First-principles data

CaScMgPt2 in I-4m2
functional: DFT-r2SCAN
shear modulus: 26.8 GPa
Young's modulus: 72.9 GPa
lateral contraction ratio ν: 0.36
density: 7.76 g cm⁻³
bulk modulus (K): 84.7 GPa
universal anisotropy index A^U: 0.67

Ba$_3$MgTa$_2$O$_9$ in P$\bar{3}$m1, Al at the Mg position
functional: r2SCAN with HSE06 band edges
remark: further charges may be stable
unpaired electron number in the q = +1 state: 0.00
unpaired electron number in the q = 0 state: 1

ZrRu4Si2 in Pnma
functional: DFT-r2SCAN
Zr 4d electron count per atom (filled states): 2.9
barycentre of the filled part of the Zr 4d band referenced to the Fermi energy: -3.10 eV
Ru 4d electron count per atom (filled states): 7.4
barycentre of the filled part of the Ru 4d band referenced to the Fermi energy: -3.11 eV
Si 3p electron count per atom (filled states): 2.6
barycentre of the filled part of the Si 3p band referenced to the Fermi energy: -4.65 eV

KH3Cl4 in R-3c
functional: DFT-r2SCAN
average volume per atom: 21.3 Å3/atom

C$_{18}$H$_{10}$S$_2$ in P2$_1$/c
functional: r2SCAN + spin-orbit coupling
valence-band spin splitting: 0.00 meV
spin-splitting parameter α of the valence band: 0.00 eV Å
spin splitting Δ$_{CB}$: 0.00 meV
conduction-band spin-splitting constant α: 0.00 eV Å

Y$_2$IrO$_6$ in P2$_1$/c
functional: DFT-r2SCAN
magnetic moment per atom: 0.00 μB/atom

ordered Ni$_3$Ga$_{0.5}$Al$_{0.5}$ in P4/mmm
functional: r2SCAN + spin-orbit coupling
magnetization due to electron spin: 0.25 T

monoclinic Li$_6$PS$_5$I
functional: DFT-HSE06
calculated E$_g$^dir: 3.42 eV
calculated SOC-corrected band gap: 3.31 eV
calculated E$_g$^dir (with SOC): 3.31 eV
expt.: Li6PS5I (F-43m): band gap 3.91 eV (powder, UV-vis diffuse reflectance)

Er$_2$Ni$_{12}$As$_7$ in P$\bar{6}$
functional: DFT-r2SCAN
E$_{form}$: -0.56 eV/atom

SeO2Cl2 in Fdd2, at 2 GPa
functional: r2SCAN+D3(BJ)
electron effective mass m*: 0.67 m_0

TaIr3Al2 in P4/mmm
functional: DFT-r2SCAN
density of states at the Fermi level with spin-orbit coupling: 0.27 per eV per atom
atomisation energy per atom including spin-orbit effects: 6.58 eV/atom

Sc$_4$Au$_2$AgGa in R$\bar{3}$m, neutral Ga on the Ag site, 32-atom cell, chemical potentials of the pure elements
functional: r2SCAN+D3(BJ)-ATM+SOC
ΔE$_f$: -0.66 eV

V$_2$AlAs$_3$ in P3
functional: r2SCAN+rVV10
magnetic moment per atom: 0.10 μB/atom

N-terminated ditantalum nitride (0001) covered by magnesium(0001)
functional: r2SCAN+rVV10
work of separation: 2.36 J/m2
interfacial work of adhesion (bounded above by 2γ of the metal): 1.33 J/m2
wetting angle θ: 0 °
interfacial spacing d: 1.26 Å

strontium hafnate (001) covered by nickel(111)
functional: r2SCAN+rVV10 with HSE06 band edges
n-type Schottky barrier: 2.28 eV

HfAsSe in Immm
functional: Boltzmann equation in r2SCAN
remark: without scattering by electrons; metallic, and in good metals electrons carry most of the heat; the lattice part leaves out scattering by electrons, so may be too high
anisotropy factor κ$_{lat}$(max)/κ$_{lat}$(min) at room temperature from the BTE with the r2SCAN meta-GGA: 1.77
lattice thermal conductivity along the least conductive direction at room temperature (BTE, r2SCAN): 8.68 W m-1 K-1
average κ$_L$ (r2SCAN, 300 K): 11.83 W m-1 K-1